Computed values

| compound | space group | system | functional | remark | result | measured |
|---|---|---|---|---|---|---|
| K2Hg(SO4)2 | R-3m | - | r2SCAN | - | ΔE_hull 0.0 meV/atom; cohesive energy per atom 4.00 eV atom⁻¹; density ρ 4.56 g/cm³; formation energy with SOC -1.629 eV atom⁻¹ | - |
| Al1 Co2 Sc1 Y1 | #44 | - | r2SCAN | With all its spins parallel, the crystal lies 11 meV per spin above this order in r2SCAN, which is far more than in the model. So its spins don't follow the model, and none of these values can be relied on | site-averaged Co spin moment (incl. induced contributions) 0.65 μB | - |
| Al3 Co2 Ni1 | #12 | ε_biax = -3% in the (001) plane | r2SCAN+rVV10 | - | cell volume per atom 11.4 Å³/atom | - |
| pyrochlore Lu2Ge2O7 | Fd-3m | - | r2SCAN | - | cell volume per atom 10.7 Å³/atom | Lu2Ge2O7 (P41212): volume 12.57 Å³/atom (diffraction) |
| La2 Mg1 Pd3 Sb4 | #115 | - | r2SCAN | - | density of states at the Fermi level with spin-orbit coupling 0.28 per eV per atom | - |
| Li3 Sb1 Se4 | #121 | - | r2SCAN+rVV10 | - | ΔE(VB1–VB2) 0.00 eV | - |
| Rb2K2HgSb2 | R-3m | - | r2SCAN+rVV10 | - | ⟨V_Bader⟩(Rb) 35.0 Å³; ⟨V_Bader⟩(K) 27.4 Å³; ⟨V_Bader⟩(Hg) 44.3 Å³; ⟨V_Bader⟩(Sb) 68.0 Å³ | - |
| F1 O1 Sc1 | #14 | - | r2SCAN | - | C46 -14.5 GPa | - |
| SrAg4As2 | P42/mnm | - | r2SCAN | - | ρλ along the worst axis 66.3 ×10⁻¹⁶ Ω m² | - |
| MnBeSe2 | P-4m2 | spins 120° spiral | PBEsol+U | - | maximum local spin moment 4.527 μB; E − E(FM start) -46.88 meV per Mn atom | - |
| monolayer Bi2Se3 on TiN(110) | - | - | r2SCAN+rVV10 | the sheet didn't stay whole | ideal work of separation (unrelaxed) 2.665 J/m²; interlayer distance 2.255 Å; work function Φ of the contact 3.077 eV; ΔE_vac on adding the sheet 1.859 eV | - |
| In1 Os2 Pa2 | #127 | - | r2SCAN | - | Pa-6d N(E_F) per eV per Pa atom 0.51; Pa-5f N(E_F) per eV per Pa atom 0.86; Os-5d N(E_F) per eV per Os atom 0.35; In-5s N(E_F) per eV per In atom 0.056; In-5p N(E_F) per eV per In atom 0.38 | - |
| O9 Rb2 Si4 | #176 | - | G0W0 with the Bethe-Salpeter equation (from r2SCAN) | estimated for the indirect exciton, with the direct one at 7.85 eV | calculated optical gap E_opt from G_0W_0 plus the Bethe-Salpeter equation 7.46 eV | - |
| Co2 Sn1 Ti1 | #194 | - | r2SCAN + spin-orbit coupling | - | Co orbital moment for magnetization along the c axis 0.030 μB; m_orb(Co) for M ∥ a 0.042 μB; m_orb(Ti) for M ∥ a -0.003 μB | - |
| As2 Ba1 P1 | #12 | at T = 300 K | r2SCAN+rVV10 | - | lattice thermal conductivity along the a axis within a single 100 nm grain 1.6 W/m·K; lattice thermal conductivity along the b axis within a single 100 nm grain 1.5 W/m·K; single-grain lattice thermal conductivity κ_l (c axis, 100 nm grain) 1.9 W/m·K | - |
| Al2 Fe1 Si2 W1 | #22 | (011)-oriented surface, without spin polarization | r2SCAN | - | E_surf 2.14 J/m² | - |
| amorphous Si₀.₄₂N₀.₅₈:H (12 at.% H, 2.571 g/cc) | - | - | r2SCAN with HSE06's shift | a learned potential made the glass; this method failed a lab check: refractive index | index of refraction at 633 nm 1.991 | - |
| B1 Ga2 In1 P1 Sb3 | #8 | - | r2SCAN | - | mean distance between the Sb site and its first-shell neighbors 2.589 Å | - |
| SrBa2Br5Cl | Cm | - | PBEsol | - | lowest optical phonon frequency at Γ (imaginary shown as negative) 50.18 cm-1; average high-frequency dielectric constant 3.365; direction-averaged n(0) 1.834 | - |
| HfNb2N | P4/nmm | - | PET-OMat-S (machine-learned potential) | - | K_0 192 GPa | - |
| vertical SnO/BiOI heterostructure of monolayers | - | - | r2SCAN+rVV10 with HSE06 band edges | - | CBO (SnO relative to BiOI) 2.63 eV | - |
| Pd3V2S8 | P-3m1 | - | r2SCAN+rVV10 | - | in-plane (ab) electron effective mass 1.3 m_0; electron effective mass along c 0.70 m_0 | - |
| As4 Ba2 Ca1 In2 | #12 | - | r2SCAN + spin-orbit coupling | The undoped crystal's own electrons and holes change the coefficient by 10 μV/K or more up to 10¹⁹ per cm³ at 600 K and up to 10¹⁹ at 900 K, and the second set's often at heavier doping and lower temperature too. Those values, of which some even have their sign reversed, hang on the gap, and on giving electrons and holes the same relaxation time. r2SCAN usually makes a gap too narrow. HSE06 gives these bands a gap of 0.76 eV | undoped σ/τ along the least conducting axis at room temperature 9.5e-05 ×10¹⁸ per Ω m s; undoped σ/τ along the least conducting axis at 600 K 0.024 ×10¹⁸ per Ω m s; undoped σ/τ along the least conducting axis at 900 K 0.17 ×10¹⁸ per Ω m s | - |
| Bi3SnO7 | C2221 | - | r2SCAN | - | effective electron mass in the a direction 2.5 m_0; electron effective mass along c 3.2 m_0 | - |